Within r²SCAN, Mg2AuIn2 (I4/mmm, tetragonal) is found to have an imaginary part of the interband dielectric function at 3 eV of 4.4 and an imaginary part of the interband dielectric function at 5 eV of 1.5.

K8TaMo7O24 (P4/mmm, tetragonal) was studied in r²SCAN, where its lowest principal plasma energy equals 1.15 eV, its intermediate-to-maximum principal plasma frequency ratio equals 1, its solar absorption efficiency of a flat surface equals 39 %, its daylight transmittance at a film thickness of 10 nm equals 98 %, its −Re(ε)/Im(ε) at a wavelength of 633 nm equals 2.56 and its reflectivity R(λ = 633 nm) equals 68 %.

Within HSE, interstitial O in high-temperature monoclinic BiPO4 (remark: further charges may be stable) is found to have a charge-state transition level (+/0) referenced to the VBM of 0.91 eV, a charge-state transition level (+/0) under the CBM of 4.38 eV, a charge-state transition level (0/2-) referenced to the VBM of 2.48 eV and a charge-state transition level (0/2-) under the CBM of 2.81 eV.

La2NiO4 (I4/mmm) was studied in PBEsol+U, where its ωLO,max equals 710 cm-1.

Within TM, Sn6TeSe (Pmm2, orthorhombic) (remark: doubtful) is found to have a density of states within about 0.4 eV of the Fermi energy of 0.400 states/eV per atom.

ZnIn8 (I4/mmm) was studied in GGA-PBEsol, where its E_f equals 0.04 eV per atom.

Ca2PaPuO8 (Cmmm, orthorhombic) was studied in HSE, where its calculated direct band gap equals 2.48 eV.

Within r²SCAN, Ta3W13 (Amm2, orthorhombic) is found to have a resistivity × MFP, worst axis of 13.2 ×10⁻¹⁶ Ω m².

Within r²SCAN, Y6CoGa2 (P-62m, hexagonal) is found to have a saturation magnetization of 0.10 T and a spin polarization at the Fermi level of 46 %.

antifluorite Sr2Si was studied in r²SCAN, where its average Bader volume per Sr atom equals 24.5 Å³ and its average Bader volume per Si atom equals 61.9 Å³.

Within r²SCAN+rVV10, a self-trapped electron polaron in AuAlSe2 (Ibam, orthorhombic) (remark: no self-trapped carrier was found) is found to have a self-trapping energy of 0.00 eV.

A neutral missing Ga atom (site 1 of 3) in GaAlAs2 (P3m1, trigonal) (48-atom cell) was studied in r²SCAN+D3(BJ)-ATM (remark: doubtful: the moment doesn't fit the electron count, so bands are partly filled on this k-mesh), where its total magnetic moment per cell equals 1.11 μB and its largest single-site spin moment (m_max) equals 0.259 μB.

Ag (Amm2, orthorhombic) was studied in r²SCAN+rVV10, where its V/N equals 18.8 Å3/atom. Measurements on Ag (Fm-3m) find a volume of 16.87 Å³/atom (diffraction).

BaPtS3 (P6_3/mmc, hexagonal) was studied in GGA-PBEsol, where its effective mass of electrons equals 0.36 mₑ.

Within r²SCAN, HfSb (P2_13, cubic) is found to have a magnitude of the Sb quadrupole coupling constant of 66.2 MHz and a highest zero-field quadrupole resonance frequency of the Sb nuclei of 19.9 MHz.

Ba4CoNbO8 (Cmmm, orthorhombic) was studied in r²SCAN+U, where its elastic constant C11 equals 177 GPa, its elastic constant C12 equals 73.4 GPa, its elastic constant C13 equals 43.7 GPa, its elastic constant C22 equals 184 GPa, its elastic constant C23 equals 68.9 GPa and its elastic constant C33 equals 180 GPa.

half-Heusler ScNiBi (F-43m, cubic) was studied in r²SCAN+rVV10, where its E_f equals -0.71 eV per atom.

Within r²SCAN, Rb2Zn2H4ClF (I4/mmm, tetragonal) is found to have a density of 3.901 g/cm³, an average nearest-neighbor distance of 2.257 Å, a cell parameter a of 5.722 Å, a cell parameter along the c axis of 9.365 Å and an average nearest-neighbor distance at the 5-coordinate Zn site of 2.064 Å.

Si-III (+3.6% shear strain between [001] and [110]) was studied in HSE, where its calculated min. direct gap equals 0.157 eV, its E(ε) − E(0) equals 5.439 meV atom⁻¹ and its τ_shear equals 2.695 GPa. Experimentally, unstrained Si (Ia-3) has a band gap of 0.03 eV (far-infrared transmission).

Within r²SCAN, FeRu6Ga5 (Cmmm, orthorhombic) (remark: metallic, and in good metals electrons carry most of the heat) is found to have a Pugh's ratio B/G of 2.09, a P-wave velocity VP of 5.97 km s⁻¹, a transverse speed of sound of 3.22 km s⁻¹, an average sound velocity of 3.60 km s⁻¹, a Debye temperature of 451 K and a theoretical minimum κL of 1.2 W/m·K.

ZrGeO4 (I-4m2, tetragonal) was studied in RPA@r²SCAN, where its E_f equals -2.61 eV per atom.

Within r²SCAN, La2Au2CuPt3 (Cm, monoclinic) (+2.4% biaxial strain in the (001) plane, other dimensions held) is found to have an average nearest-neighbor distance of 2.731 Å, a minimum first-shell coordination distance d_min of Pt of 2.522 Å and a distance from platinum to the furthest atom in its first coordination sphere of 3.253 Å.

In2Ga2Al3P7 (R3m, rhombohedral) was studied in r²SCAN (remark: without LO-TO splitting), where its highest-frequency Γ mode without LO–TO splitting equals 468 cm-1.

Within r²SCAN, Ti4AlAsN2 (P-6m2) is found to have a ρ(300 K) of 38.6 micro-ohm cm.

Within r²SCAN, Au6ZnSn (C2/m, monoclinic) is found to have a zz component of the Zn electric-field-gradient tensor in its principal axis system of -6.57 ×10²¹ V/m², a Zn-site field-gradient asymmetry parameter of 0.21, a magnitude of the Zn quadrupole coupling constant of 19.4 MHz, a highest zero-field quadrupole resonance frequency of the Zn nuclei of 5.77 MHz, a zz component of the Sn electric-field-gradient tensor in its principal axis system of -6.37 ×10²¹ V/m² and a Sn-site field-gradient asymmetry parameter of 0.06.

Within r²SCAN, a (20-1)-oriented HfNb5C4 surface (C2/m, monoclinic) (terminated by half a plane of Nb, with Nb and 2 C beneath) is found to have an azimuthally averaged tensile surface stress of 2.5 N/m.

Within r²SCAN+rVV10 shifted to the HSE06 gap, Sr2LaAgSe4 (P2/m, monoclinic) is found to have a calculated absorption threshold measured from the band-gap energy of 1.16 eV, an E_onset (direct absorption, α = 10/μm) of 3.29 eV, a direct contribution to the absorption coefficient at 589 nm of 0.00 per μm and a photovoltaic efficiency limit of a 0.5 μm film from direct optical transitions of 4.5 %.

A Cs substitutional on K in rinneite (K3NaFeCl6) (1 in 12) was studied in r²SCAN+rVV10, where its total magnetic moment per cell equals 16 μB and its largest single-site spin moment (m_max) equals 3.623 μB.

Within r²SCAN+rVV10, TlSn2Br6 (C2/m, monoclinic) is found to have a Tl 6s orbital occupancy per atom of 2.0, a centroid of the occupied Tl 6s PDOS (EF = 0) of -4.18 eV, a Tl 6p orbital occupancy per atom of 0.8, a Sn 5s orbital occupancy per atom of 1.7, a centroid of the occupied Sn 5s PDOS (EF = 0) of -5.94 eV and a Sn 5p orbital occupancy per atom of 1.7.

Within r²SCAN, MgWFe4 (F-43m, cubic) is found to have a magnitude of the spin contribution to the tungsten magnetic moment in the presence of SOC of 0.99 μB, a magnitude of the spin contribution to the iron magnetic moment in the presence of SOC of 2.39 μB and a total spin magnetization with SOC of 7.81 μB per formula unit.

Within r²SCAN, LaNiAgGe2 (I-4m2, tetragonal) is found to have a mean net atomic charge of La from Bader analysis of 1.56 e, a mean net atomic charge of Ni from Bader analysis of -0.24 e, a mean net atomic charge of Ag from Bader analysis of -0.36 e and a mean net atomic charge of Ge from Bader analysis of -0.47 e.

ScCoIn (Cmcm, orthorhombic) was studied in r²SCAN, where its site-projected magnetic moment of Sc equals -0.17 μB and its site-projected magnetic moment of Co equals 1.52 μB.